Simulation summary

Formula & Symmetry & Case & Theory & Remark & Result & experimental value \\
\hline
Rb2K2NiH4 & I4/mmm & - & r²SCAN+rVV10 & - & D$_{calc}$ 2.62 g/cm3; energy above the convex hull of competing phases 132 meV per atom; cohesive energy per atom 2.10 eV/atom & - \\
ordered PbTe$_{0.75}$Se$_{0.25}$ & Pm$\bar{3}$m, #221 & - & PBEsol & - & Hill-averaged shear modulus G$_H$ 27.58 GPa; VRH Young's modulus 69.28 GPa; highest zone-center phonon frequency of the computed cell 90.82 cm-1; Poisson's ratio (Voigt–Reuss–Hill average) 0.256; polycrystalline longitudinal sound velocity 3.175 km/s; polycrystalline transverse sound velocity 1.818 km/s & - \\
InGaO2 & - & sheet & HSE03 & - & calculated minimum direct band gap 2.455 eV & - \\
Cu$_2$MgBr$_4$ & I$\bar{4}$2m, #121 & - & r²SCAN+rVV10 & - & bulk modulus B 27 GPa & - \\
ordered AlTe$_{0.5}$Se$_{0.5}$ & R3m, #160 & 2D slab, 4-layer & PBE+D3(BJ) & - & cleavage energy E$_{cl}$ 0.29 J m⁻² & - \\
omega-phase hafnium & - & - & AM05 & - & θ$_D$ from the mean sound velocity 259.8 K & Hf (hex, P63/mmc): Debye temperature 252 K \\
NpFe$_2$Si$_2$ & I4/mmm, #139 & - & r2SCAN & - & D$_{calc}$ 8.56 g/cm3; energy above the convex hull of competing phases -29 meV per atom; cohesive energy per atom 5.05 eV/atom; Fermi-level density of states 0.44 per eV per atom & - \\
LiZnGa & P6$_3$/mmc, #194 & - & r2SCAN & - & lowest zone-center optical phonon frequency 57 cm-1; highest Γ-point phonon frequency without LO–TO splitting 369 cm-1 & - \\
Ir$_2$CoNi$_5$Si$_8$ & Pm, #6 & - & GFN1-xTB (tight binding) & doubtful: it relaxed to a cell whose proportions differ from the given one's by over 8% & volume 14.0 A^3/atom & - \\
SrFe2As2 & I4/mmm & - & r2SCAN & - & largest atom-resolved magnetic moment 2.86 μ_B; μ$_{0M}$ 0.00 T; abs(P(E$_F$)) 0.0 %; min(E$_{non}$-FM) − E$_{FM}$ -226 meV per magnetic atom & ordered moment 0.94 μB (for Fe) \\
altaite (lead telluride) & - & - & PBEsol & without LO-TO splitting & highest-frequency Γ mode without LO–TO splitting 45 cm-1 & highest zone-centre phonon 31.7 cm⁻¹ (a transverse optical mode, at 300 K) \\
LaY$_3$O$_4$I$_4$ & I4mm, #107 & - & PBE+D3(BJ) & - & m$_e$* 1.53 m_0 & - \\
rhombohedral perovskite BiAlO$_3$ & - & - & at 0 K, r²SCAN & - & maximum clamped Pockels coefficient r^S 21.15 pm/V; clamped (n³r/ε)_max with ε along the field 6.42 pm/V; largest n³r at constant strain 265.5 pm/V & - \\
gray antimony (Sb) & - & 1.5 GPa & PBEsol & - & unscreened plasma frequency along c 2.043 eV; (ρλ)_avg over directions 57.64 10⁻¹⁶ Ω m²; in-plane ρλ product 48.39 10⁻¹⁶ Ω m²; product of resistivity and electron mean free path along the c direction 93.33 10⁻¹⁶ Ω m² & - \\
Li$_6$BaZn$_2$ & P$\bar{3}$m1, #164 & - & PBEsol & - & ΔE$_f$ -0.03 eV/atom & - \\
MgBe$_4$S$_5$ & I$\bar{4}$, #82 & - & r2SCAN & - & r2SCAN full-QHA average linear CTE at 300 K 7.1 ppm/°C; absolute ratio of negative- to positive-Grüneisen mode contributions to thermal expansion at 300 K, calculated with r²SCAN 2 % & - \\